{"formula": "C₂₀H₁₀N₄O₂", "sg": "P1̄, no. 2", "xc": "r2SCAN+rVV10", "atomic volume [Å^3/atom]": 10, "observed": "volume = 10.30 Å³/atom (296 K, diffraction)"}
{"formula": "manganese palladium platinum oxide (MnPd₂PtO₆)", "sg": "Cmmm, no. 65", "xc": "PET-OMat-S (machine-learned potential)", "atomic volume [Å^3/atom]": 12}
{"formula": "CsTi2(PO3F)2(PO4)F2", "sg": "P2/c", "xc": "r2SCAN", "distance between the nearest phosphorus and oxygen atoms [Å]": 1.51, "distance between the nearest phosphorus and fluorine atoms [Å]": 1.56, "distance between the nearest titanium and fluorine atoms [Å]": 1.83, "distance between the nearest cesium and fluorine atoms [Å]": 3.04}
{"formula": "BaCePt2As2", "sg": "P-3m1", "xc": "HSE06", "largest unsigned sphere-projected magnetic moment among cerium sites [μ_B]": 0.99}
{"formula": "C₂H₈NO₃P", "sg": "P2₁2₁2₁, no. 19", "xc": "r2SCAN+rVV10 shifted to the HSE06 gap", "direct optical absorption onset E_onset at 1 μm⁻¹ [eV]": 7.80, "calculated onset energy in excess of the band gap Eg [eV]": 0.30, "direct optical absorption onset E_onset at 10 μm⁻¹ [eV]": 8.51, "direct contribution to the absorption coefficient at 589 nm [per μm]": 0.00, "ideal solar cell efficiency η (thickness L = 0.5 μm, direct absorption) [%]": 0.0}
{"formula": "Li2BaSi", "sg": "Pmmn", "xc": "r2SCAN", "free-carrier plasma frequency [eV]": 0.79, "Fermi-surface rms average of vF [×10⁵ m/s]": 2.63, "ρλ [×10⁻¹⁶ Ω m²]": 216, "lowest plasma frequency ωp [eV]": 0.63, "largest principal plasma frequency [eV]": 0.97, "ρ0λ along the best axis [×10⁻¹⁶ Ω m²]": 149}
{"formula": "bismuth indium sulfide (BiIn₃S₆)", "sg": "P2₁/m, no. 11", "case": "(201̄)-oriented surface", "xc": "band alignment in G0W0 (on r2SCAN's bands)", "IP (G0W0, most stable surface) [eV]": 6.57, "surface G0W0 electron affinity [eV]": 4.12}
{"formula": "tetragonal BaC₂", "sg": "I4/mmm, no. 139", "xc": "r2SCAN", "remark": "elastically unstable", "crystal density [g/cm^3]": 3.86, "observed": "density = 3.895 g/cm³ (tetragonal, X-ray)"}
{"formula": "barium aluminum antimonide (Ba₃Al₂Sb₄)", "sg": "C2/c, no. 15", "xc": "HSE06", "ΔEf [eV/atom]": -0.9}
{"formula": "cadmium cobalt bromide (CdCo₂Br₆)", "sg": "C2/m, no. 12", "xc": "r2SCAN+U+rVV10", "in-plane me* [m0]": 6.7, "electron effective mass for density of states calculations [m0]": 6.7, "electron effective density of states (Nc) at 300 K [cm⁻³]": 4.3e+20, "splitting between the lowest CB and the next like-spin CB [eV]": 0.02, "mh* [m0]": 2.7, "hole eff. mass (in-plane) [m0]": 1.8}
{"formula": "Cs₂Mo₃O₁₂Se", "sg": "P6₃, no. 173", "xc": "r2SCAN", "energy above hull (E_hull) [meV/atom]": 0.0, "cohesive energy [eV/atom]": 5.05, "crystal density [g/cm^3]": 4.69}
{"formula": "copper aluminum selenide (CuAlSe₂)", "sg": "P3m1, no. 156", "xc": "PBEsol", "lowest optical-branch frequency at the BZ center (negative for an imaginary mode) [cm⁻¹]": 43.73}
{"formula": "Mn3GeC", "sg": "Pm-3m", "xc": "r2SCAN", "B0 [GPa]": 100}
{"formula": "Ag₅SF₄", "sg": "I4/m, no. 87", "xc": "r2SCAN", "ε2 at 0.5 eV excluding the intraband (Drude) term": 6.8, "ε2 at 0.75 eV excluding the intraband (Drude) term": 0.12, "ε2 at 1 eV excluding the intraband (Drude) term": 3.4, "ε2 at 1.25 eV excluding the intraband (Drude) term": 6.1, "ε2 at 1.5 eV excluding the intraband (Drude) term": 3.7, "ε2 at 2 eV excluding the intraband (Drude) term": 1.8}
{"formula": "NiCu3", "sg": "R-3m", "xc": "r2SCAN", "remark": "elastically unstable", "second-order elastic constant C11 [GPa]": 300, "second-order elastic constant C12 [GPa]": 136, "second-order elastic constant C13 [GPa]": 96.5, "second-order elastic constant C33 [GPa]": 344, "second-order elastic constant C44 [GPa]": 39.2, "second-order elastic constant C14 [GPa]": -63.0}
{"formula": "strontium nickel germanide (Sr₂NiGe)", "sg": "R3m, no. 160", "xc": "r2SCAN+rVV10", "Re εr at 633 nm wavelength": -4.4, "imaginary part of the dielectric function at 633 nm": 5.6}
{"formula": "ordered Mg₀.₂₅Cd₀.₇₅S", "sg": "P3m1, no. 156", "case": "Be_Mg defect, on 1 of 4 sublattice sites", "xc": "r2SCAN", "ΔE_sub [eV]": 1.6}
{"formula": "P21/m ZrTe3(001) on I4/mcm Ta2Ni(101)", "xc": "r2SCAN+rVV10", "work of separation [J/m²]": 2.65, "shortest nearest-neighbour distance across the interface [Å]": 2.40, "contact potential difference Φ(ZrTe₃) − Φ(Ta₂Ni) [eV]": 0.33}
{"formula": "BaWO3F2", "sg": "P21", "xc": "r2SCAN", "ΔEf [eV/atom]": -3.1}
{"formula": "bismuth vanadium oxide (Bi₄V₂O₁₁)", "sg": "Cm, no. 8", "case": "hole carriers", "xc": "HSE06 with spin–orbit coupling", "absolute Seebeck coefficient S(T = 300 K) at doping level N = 1e+18 cm⁻³ [μV/K]": 586, "absolute Seebeck coefficient S(T = 300 K) at doping level N = 1e+19 cm⁻³ [μV/K]": 389, "absolute Seebeck coefficient S(T = 300 K) at doping level N = 1e+20 cm⁻³ [μV/K]": 200, "absolute Seebeck coefficient S(T = 300 K) at doping level N = 1e+21 cm⁻³ [μV/K]": 61}
{"formula": "Sr3Ga4Ge2", "sg": "C2/m", "xc": "r2SCAN", "ΔEf [eV/atom]": -0.6}
{"formula": "Fm-3m Co2MnSi(110) on Amm2 KNbO3(010)", "xc": "r2SCAN+rVV10", "shortest nearest-neighbour distance across the interface [Å]": 1.89, "interfacial dipole [eV]": 0.56}
{"formula": "Mn₂OCl₂", "sg": "Fddd, no. 70", "xc": "r2SCAN+U shifted to the HSE06 gap", "direct optical absorption onset E_onset at 1 μm⁻¹ [eV]": 4.06, "calculated onset energy in excess of the band gap Eg [eV]": 0.43, "direct optical absorption onset E_onset at 10 μm⁻¹ [eV]": 4.76, "direct contribution to the absorption coefficient at 589 nm [per μm]": 0.00, "ideal solar cell efficiency η (thickness L = 0.5 μm, direct absorption) [%]": 0.0}
{"formula": "yttrium cobalt manganese oxide (Y₄Co₃MnO₁₄)", "sg": "R3̄m, no. 166", "xc": "r2SCAN+U", "crystal density [g/cm^3]": 5.63, "decomposition energy ΔEd (compound minus competing phases) [meV/atom]": 44}
{"formula": "silver nickel gallium fluoride (AgNi₂GaF₈)", "sg": "Cmmm, no. 65", "xc": "r2SCAN+U", "energy above hull (E_hull) [meV/atom]": 85, "crystal density [g/cm^3]": 5.05}
{"formula": "GdNiB5O10", "sg": "P21/c", "xc": "r2SCAN+U", "second-order elastic constant C46 [GPa]": 6.7}
{"formula": "hafnium sulfide (HfS)", "sg": "P6₃/mmc, no. 194", "xc": "HSE06", "calculated VBM–CBM gap [eV]": 0.0}
{"formula": "RuPoBr₆", "sg": "R3̄m, no. 166", "xc": "r2SCAN+rVV10", "crystal density [g/cm^3]": 4.30, "decomposition energy ΔEd (compound minus competing phases) [meV/atom]": 107, "cohesive energy [eV/atom]": 2.60}
{"formula": "Ni2MnTe3", "sg": "C2/m", "xc": "r2SCAN", "Vzz(Mn) [×10²¹ V/m²]": -2.54, "asymmetry parameter of the electric field gradient at Mn": 0.06, "Mn quadrupolar coupling constant CQ (absolute value) [MHz]": 20.3, "frequency of the uppermost Mn NQR line [MHz]": 6.09}
{"formula": "Rb₂Np₃O₁₄Te₂", "sg": "P1̄, no. 2", "xc": "r2SCAN+U", "Te 5s electron count per atom (filled states)": 1.3, "DOS-weighted average of E − E_VBM over occupied Te 5s states [eV]": -8.13, "Te 5p electron count per atom (filled states)": 1.9, "DOS-weighted average of E − E_VBM over occupied Te 5p states [eV]": -4.11, "O 2p electron count per atom (filled states)": 4.6, "DOS-weighted average of E − E_VBM over occupied O 2p states [eV]": -2.42}
{"formula": "CoZnGe", "sg": "Amm2", "xc": "rMS-RPBEl", "DOS within ~0.4 eV of EF [states/eV per atom]": 0.555}
{"formula": "Co₆Ge₂P", "sg": "P6̄2m, no. 189", "xc": "r2SCAN", "ε2 at 0.5 eV excluding the intraband (Drude) term": 22, "ε2 at 0.75 eV excluding the intraband (Drude) term": 38, "ε2 at 1 eV excluding the intraband (Drude) term": 44, "ε2 at 1.25 eV excluding the intraband (Drude) term": 42, "ε2 at 1.5 eV excluding the intraband (Drude) term": 37, "ε2 at 2 eV excluding the intraband (Drude) term": 23}